Calculated properties

Compound  Symmetry  Case  Method  Remark  Result  experiment
LiRaPo3  Cmcm  -  r²SCAN+rVV10  -  magnetization M 0.00 μ_B/atom  -
Na3Cr4O8  R-3m  -  DFT-r2SCAN  -  mass per unit volume 4.21 g/cm^3; decomposition energy ΔE_d (compound minus competing phases) 17 meV/atom; energy of cohesion 4.93 eV/atom; Fermi-level density of states 0.13 per eV per atom  -
MgPt  P4/mmm  -  DFT-r2SCAN  -  mass per unit volume 11.79 g/cm^3; decomposition energy ΔE_d (compound minus competing phases) -99 meV/atom; energy of cohesion 4.61 eV/atom; Fermi-level density of states 0.20 per eV per atom  -
KLi2CuO2  C2/m  -  DFT-r2SCAN  -  formation energy -1.45 eV/atom  -
Cs4BSe2I3  C2/m  non-spin-polarized  DFT-r2SCAN  -  average volume per atom 44.2 Å^3/atom  -
spinel magnesium gallate  -  -1% (001) biaxial strain  DFT-PBE  doubtful  hole effective mass m_h* harmonically averaged over directions 1.507 m_0  -
Cs2Ba2Sr2W2O11  P1  -  DFT-PBEsol  -  mass per unit volume 6.51 g/cm^3  -
Rb3NbO8  I-42m  -  HSE06@PBE  -  computed band-gap energy 5.16 eV  -
CaLa3P2Te2  R-3m  -  DFT-r2SCAN  -  mass per unit volume 5.29 g/cm^3; decomposition energy ΔE_d (compound minus competing phases) 5 meV/atom; energy of cohesion 5.05 eV/atom; Fermi-level density of states 0.20 per eV per atom  -
GaPO4 (gallium phosphate)  C2  pH: 7  a Pourbaix diagram (r²SCAN, with tabulated energies of ions and oxides)  -  ΔG_pbx (pH 7, 1.23 V) 0.11 eV/atom; dissolved plus gaseous atom fraction on an O- and H-free basis (pH = 7, E = 1.23 V) 50 %; V(O-containing solid products)/V(parent) at pH 7, E = 1.23 V 0.3  -
Li2AgSn  Fm-3m  -  DFT-r2SCAN  -  formation energy -0.28 eV/atom  -
ordered Mg0.75Zn0.25Se  P-6m2  -  DFT-PBEsol  doubtful  mean electronic dielectric constant ε_∞ 6.285  -
TlCuHfS3  Cmcm  -  DFT-r2SCAN  without LO-TO splitting  highest optical phonon frequency at Γ 347 1/cm  -
UNbO4(OH)2  Pc  -  r²SCAN+rVV10  -  maximum local magnetic moment 0.86 μB; magnetization 0.00 T; energy advantage of parallel spin alignment over the best alternative arrangement -1 meV per magnetic atom  -
antifluorite lithium telluride  -  at 4.5 GPa  PET-OMat-S (machine-learned potential)  -  mean κ_lat (T = 300 K) 12.24 W/mK; orientation-averaged phonon thermal conductivity at room temperature for isotopically pure material 13.14 W/mK  -
Nb2CN  R-3m  -  DFT-r2SCAN  -  mass per unit volume 8.00 g/cm^3; energy of cohesion 7.20 eV/atom; Fermi-level density of states 0.423 per eV per atom  -
AgHgVO4  Imma  element: Ag  r²SCAN+U  -  computed band gap after complete Ag removal 0.34 eV  -
half-Heusler LiMgSb  -  -  DFT-r2SCAN  -  average volume per atom 24.3 Å^3/atom  -
antifluorite lithium oxide  -  at 2.5 GPa  DFT-PBEsol  without LO-TO splitting  highest optical phonon frequency at Γ 554 1/cm  Li2O (antifluorite, Fm-3m) at ambient pressure: highest zone-centre phonon = 520 cm⁻¹ (powder, Raman spectroscopy)
ThOsGe3  I4mm  -  DFT-r2SCAN  -  bulk modulus K 123 GPa  -
LaThOF5  P-6m2  -  DFT-r2SCAN  -  formation energy -4.41 eV/atom  -
CdTe (cadmium telluride)  -  at 1.5 GPa  DFT-r2SCAN  -  effective mass of electrons 0.09 m_0  CdTe (F-43m) at ambient pressure: electron mass = 0.11 m_e (density-of-states)
Li2AlBS4  I-4  -  DFT-r2SCAN  -  mass per unit volume 2.15 g/cm^3; decomposition energy ΔE_d (compound minus competing phases) 26 meV/atom; energy of cohesion 4.26 eV/atom  -
NdNi2As2  I4/mmm  -  DFT-r2SCAN  -  average volume per atom 16.6 Å^3/atom  NdNi2As2 (P4/nmm): volume = 16.15 Å³/atom (diffraction)